r²SCAN+rVV10 predicts that SnMg2SiAs4 (space group I-4, no. 82) (calculated at 300 K) has a cubic anharmonic force as a percentage of the harmonic force at classical thermal displacements of 18, a percentage contribution of four-phonon processes to the scattering of heat-carrying phonons of 10 and a percentage contribution of tunneling to thermal conductivity of 0.00.

DFT (PBEsol) predicts that CsKSe (space group P42/mmc) has an incompressibility of 15 GPa.

hybrid DFT (HSE06) gives PdPt2Ir (space group P4/mmm, no. 123) a cell volume per atom of 14.8 Å^3/atom.

DFT (r2SCAN) predicts that Ca3N2 (space group P-1, no. 2) has an incompressibility of 52 GPa.

DFT (r2SCAN) predicts that Ag2RhY (space group P4/mmm, no. 123) has a spectral reflectance R(λ) at 450 nm of 54 %, a spectral reflectance R(λ) at 550 nm of 57 %, a spectral reflectance R(λ) at 633 nm of 61 % and a spectral reflectance R(λ) at 650 nm of 62 %.

DFT (r2SCAN) gives In4Pt2LaCa (space group Amm2, no. 38) a CIE L* of 77, a CIELAB red-green coordinate a* of 1, a CIELAB b* (+ yellow, − blue) of -3 and a C*ab of 3.

r²SCAN+rVV10 gives D03 LaMg3(110) on a X1-La2SiO5(100) substrate, lattice match 2 a minimum distance across the interface d_min of 2.34 Å and an interface dipole of 2.14 eV.

hybrid DFT (HSE06) predicts that chalcopyrite ZnGeP2 has a calculated bandgap energy of 1.93 eV. In experiments on it, the band gap is 2.0 eV (single crystal, absorption edge and electroreflectance).

DFT (r2SCAN) gives Ba2Pt6GeAs (space group R-3m) an electric field gradient (EFG) Vzz at barium nuclei of -7.23 ×10²¹ V/m², a barium electric field gradient (EFG) asymmetry parameter of 0.00, a magnitude of CQ(Ba) of 41.2 MHz, a highest NQR transition frequency for Ba of 20.6 MHz, an electric field gradient (EFG) Vzz at germanium nuclei of -9.83 ×10²¹ V/m² and a germanium electric field gradient (EFG) asymmetry parameter of 0.00.

DFT (r2SCAN) predicts that RuSr3LiO6 (space group R-3c, no. 167) has an electric field gradient (EFG) Vzz at oxygen nuclei of 5.74 ×10²¹ V/m², an oxygen electric field gradient (EFG) asymmetry parameter of 0.05, a magnitude of CQ(O) of 3.56 MHz and a highest NQR transition frequency for O of 1.07 MHz.

r²SCAN+rVV10 predicts that In2Ba5P6 (space group Pbam, no. 55) has a formation enthalpy of -1.09 eV/atom.

r²SCAN+U gives SnCrF5 (space group Immm, no. 71) a convex hull distance ΔE_hull of 75 meV/atom, a theoretical density of 3.98 g/cc and an energy of formation including the spin-orbit interaction of -2.696 eV/atom.

r²SCAN+rVV10 predicts that SiAsSe3 (space group R-3, no. 148) has an As 4s orbital occupancy per atom of 1.9, an As 4s-band center vs. VBM (occupied states) of -10.73 eV, an As 4p orbital occupancy per atom of 2.8, a Si 3p orbital occupancy per atom of 2.4, a Se 4p orbital occupancy per atom of 4.3 and a Se 4p-band center vs. VBM (occupied states) of -3.13 eV.

r²SCAN+rVV10 gives Nb3Br8 (space group R-3m, no. 166) a Pugh's ductility index (B/G) of 1.74, a longitudinal sound velocity of 3.24 km s⁻¹, a sound velocity vT (shear mode) of 1.85 km s⁻¹, a vm of 2.05 km s⁻¹, a Debye temperature of 207 K and a theoretical minimum κL of 0.44 W/mK.

r²SCAN+rVV10 gives GaBa2Te (space group Cmcm, no. 63) an electric field gradient (EFG) Vzz at gallium nuclei of 4.58 ×10²¹ V/m², a gallium electric field gradient (EFG) asymmetry parameter of 0.52, a magnitude of CQ(Ga) of 18.9 MHz, a highest NQR transition frequency for Ga of 9.88 MHz, an electric field gradient (EFG) Vzz at tellurium nuclei of 1.90 ×10²¹ V/m² and a tellurium electric field gradient (EFG) asymmetry parameter of 0.73.

DFT (r2SCAN) gives Sr2VP3O12 (space group C2/c, no. 15) an electric field gradient (EFG) Vzz at strontium nuclei of 6.74 ×10²¹ V/m², a strontium electric field gradient (EFG) asymmetry parameter of 0.69, a magnitude of CQ(Sr) of 49.7 MHz, a highest NQR transition frequency for Sr of 7.95 MHz, an electric field gradient (EFG) Vzz at vanadium nuclei of 4.08 ×10²¹ V/m² and a vanadium electric field gradient (EFG) asymmetry parameter of 0.79.